Calculated properties

At the r²SCAN+rVV10 level, CrTeI (P3m1, trigonal) shows a shortest Cr–Te bond length of 2.70 Å and a shortest Cr–I bond length of 2.82 Å.
According to DFT-PBEsol, AlGaN2 (P-3m1) has a modulus of rigidity (Hill average) of 182.7 GPa, a Hill Young's modulus EH of 440.0 GPa, a stiffness matrix element C11 of 541.1 GPa, a stiffness matrix element C12 of 124.3 GPa and a stiffness matrix element C13 of 77.10 GPa.
At the DFT-PBEsol level, La2InSn (P4/mmm) shows a DOS near EF (about ±0.2 eV) of 0.775 states/eV per atom, an average Fermi velocity of 3.358 10⁵ m/s, a modulus of rigidity (Hill average) of 28.98 GPa, a Hill Young's modulus EH of 73.94 GPa, a stiffness matrix element C11 of 85.77 GPa and a stiffness matrix element C12 of 54.58 GPa.
At the DFT (r2SCAN) level, MgCu2-type BaRh₂ shows a volume of 20.2 Å³ per atom.
According to DFT (r2SCAN), Ho₂ZnS₄ (Pnma, orthorhombic) (calculated at 300 K) has a lattice thermal conductivity (κl) along [100] of 3.2 W m-1 K-1, a κL along b of 4.7 W m-1 K-1 and a c-axis lattice thermal conductivity of 4.4 W m-1 K-1.
According to DFT (r2SCAN), La₂Ni₂Sn (Cmmm, orthorhombic) has a theoretical bandgap energy of 0.00 eV.
Measurements on InBr (Cmcm) find a band gap of 2.13 eV (single crystal, 2 K, wavelength-modulated absorption). According to G0W0 from r²SCAN, InBr (indium monobromide) (Cmcm, orthorhombic) (at the r2SCAN+rVV10 geometry) has a theoretical bandgap energy of 1.85 eV.
According to DFT (r2SCAN), MgCuGa (Pnma) has a Fermi-level density of states of 0.29 per eV per atom.
According to r²SCAN with HSE06 band edges, Al on Si's site in In2Si2O7 (C2/m) (in the growth that favours it most) (remark: further charges may be stable) has an energy of defect formation with the Fermi level at the gap centre of 1.25 eV.
According to DFT (LDA), a (101̄0) slab of CoAl₅ (P3̄m1, trigonal) (9.7 Å slab) (remark: doubtful) has a work function Φ of 4.18 eV.
At the r²SCAN+rVV10 level, Pnma YScO3(001) on Pm-3m KTaO3(110) shows a work of separation (WoS) of 2.91 J/m², a shortest distance across the interface of 1.99 Å and a dipole potential step across the interface of -0.36 eV.
According to DFT (r2SCAN), BaAs₂ (P2₁/m, monoclinic) has a lowest zone-centre optic mode frequency (negative when imaginary) of 48.86 cm^-1.
At the LAK level, AgSbF₄ (P4/mmm, tetragonal) shows an absorption edge at α = 10 μm⁻¹ of 4.436 eV, an optical reflectivity at a wavelength of 589 nm of 9.517 %, a RI at 589 nm of 1.892, a 589 nm extinction coefficient of 0.000, a RI at 193 nm of 1.498 and a 193 nm extinction coefficient of 1.046.
According to DFT-PBEsol, CaAl2Si2-type BaMg₂As₂ has an enthalpy of formation of -0.96 eV atom⁻¹.
At the DFT-PBEsol level, In₃Al₂P₄Sb (R3m, rhombohedral) (remark: without LO-TO splitting) shows a highest optical phonon frequency at Γ of 425 cm^-1.
According to hybrid DFT (HSE06), Co3GaN (R-3m) (remark: doubtful: the cells may be in different spin or electronic states, so their differences needn't come from the stated change) has a highest spin magnetic moment among all atomic sites of 1.122 μB.
According to r²SCAN+U, NaNpTaO6 (P-31c) has an E above hull of 92 meV/atom and a theoretical density of 6.92 g/cm³.
According to HSE06, on the structure from r²SCAN+U, Na4MgFe3(PO4)4 (P-1) has an electronic dielectric constant of 2.77.
At the r²SCAN+rVV10 level, Hg₂PaBr₄ (C2/m, monoclinic) shows an electron effective mass m* of 20.00 m_e.
At the hybrid DFT (HSE06) level, In₂GaBSb₂P₂ (Pmm2, orthorhombic) shows an enthalpy of formation of 0.02 eV atom⁻¹.
According to DFT (r2SCAN), LiSrAlF₆ (lithium strontium aluminum fluoride) (P3̄1c, trigonal) (calculated at 300 K) has a phonon frequency at 50% of cumulative κ_lat (grain size 100 nm) of 60 cm^-1 and a phonon frequency at 90% of cumulative κ_lat (grain size 100 nm) of 159 cm^-1.
At the hybrid DFT (HSE06) level, the hydrogen-vacancy pair (Hᵢ–V_Y) in C-type yttrium(III) oxide (remark: shallow levels aren't counted) shows a lowest stable charge state of -4 e.
At the DFT-PBEsol level, Ti₈NiHg₃ (P4/mmm, tetragonal) shows a volume of 16.7 Å³ per atom.
According to r²SCAN+rVV10 with HSE06 band edges, tellurium-site nitrogen in BaAgTeF (P4/nmm, tetragonal) (remark: further charges may be stable) has an emission bandwidth at room temperature for electron capture by a center of charge 0 of 0.38 eV.